| Compound | Space group | System | Functional | Remark | Result | experimental value |
|---|---|---|---|---|---|---|
| Ba3CdSb2O9 | #164 | - | hybrid DFT (HSE06) | - | theoretical band-gap energy 1.94 eV | - |
| La2Pt5B | #107 | - | DFT (r2SCAN) | - | mean imaginary dielectric constant ε₂ due to interband transitions at wavelengths of 800 to 2500 nm 28 | - |
| F-43m BN(110) on Fm-3m BaF2(110) | - | - | r²SCAN+rVV10 | - | interface separation energy 0.751 J/m²; minimum atom–atom distance between film and substrate 1.50 angstrom; potential step due to the interface dipole 3.18 eV | - |
| orthorhombic yttrium indium oxide(100) surface | - | terminated by 2 O, with YO beneath, from the bulk band edges | DFT (r2SCAN) | - | surface ionization energy 6.24 eV | - |
| C7H3OClF2 | P-1 | - | r²SCAN+rVV10 | - | incompressibility 13 GPa | - |
| Cd2OTe | I-42d | +1.5% biaxial strain in the (001) plane | DFT (PBEsol) | without LO-TO splitting | highest-frequency Γ mode without LO–TO splitting 400 1/cm | - |
| Cd4Be3Si3O12Se | #218 | - | DFT (r2SCAN) | - | clamped-ion dielectric permittivity ε(∞) 3.26; ionic permittivity 4.44; index of refraction (n) 1.80; optical birefringence 0.000; normal-incidence reflectance below the band gap 0.082; electronic dipole polarizability 31.6 Å³ per formula unit | - |
| Tl2ZnGeCl6 | R-3 | - | r²SCAN+rVV10 shifted to the HSE06 gap | - | photon energy hν at the 1 per micron onset of direct absorption 3.57 eV; theoretical offset of the absorption onset above the band gap 0.67 eV; photon energy hν at the 10 per micron onset of direct absorption 3.61 eV; 589 nm absorption coefficient due to k-conserving transitions 0.00 per μm; ideal solar cell efficiency for a 0.5 μm thick absorber with direct absorption only 0.8 % | - |
| silica (SiO2) | #224 | - | DFT (r2SCAN) | - | modulus of elasticity in shear 147 GPa; tensile modulus 380 GPa | SiO2 (P3121): shear modulus = 44.3 GPa (295 K, Voigt-Reuss-Hill average of measured elastic constants); SiO2 (amorphous, fused silica): Young's modulus = 73.1 GPa (298 K) |
| Tm2ZnO2Cl4 | #164 | temperature: 300 | Boltzmann equation in r²SCAN+D4 | - | κl,avg (300 K, phonon BTE, r2SCAN) 5.26 W/m-K; mean phonon Γ/ω (r2SCAN+vdW, 300 K) 6.6 %; coherence fraction κC/(κP + κC) at room temperature from r2SCAN BTE calculations 3.00 % | - |
| In2SiPo | I-42d | - | HSE06+D3 | - | average volume per atom 31.7 Å3/atom | - |
| CsCrVCl6(11-20) surface | #149 | 12.4 Å thick layer | DFT (r2SCAN) | - | E_vac − E_CBM 5.04 eV | - |
| BaMo2O2(P2O7)2 | #14 | - | hybrid DFT (HSE06) | - | theoretical band-gap energy 3.24 eV | - |
| Cr2SeS2 | #71 | - | hybrid DFT (HSE06) | - | clamped-ion dielectric permittivity ε(∞) 10.7; index of refraction (n) 3.27; optical birefringence 0.233; normal-incidence reflectance below the band gap 0.282; electronic dipole polarizability 17.3 Å³ per formula unit | - |
| Sc2Ti2O5S2 | #139 | - | hybrid DFT (HSE06) | - | theoretical smallest direct band-gap energy Eg,dir 1.60 eV; theoretical band gap including spin-orbit coupling 1.56 eV | - |
| ScIn7 | #225 | - | DFT (r2SCAN) | - | modulus of elasticity in shear 7 GPa; tensile modulus 20 GPa | - |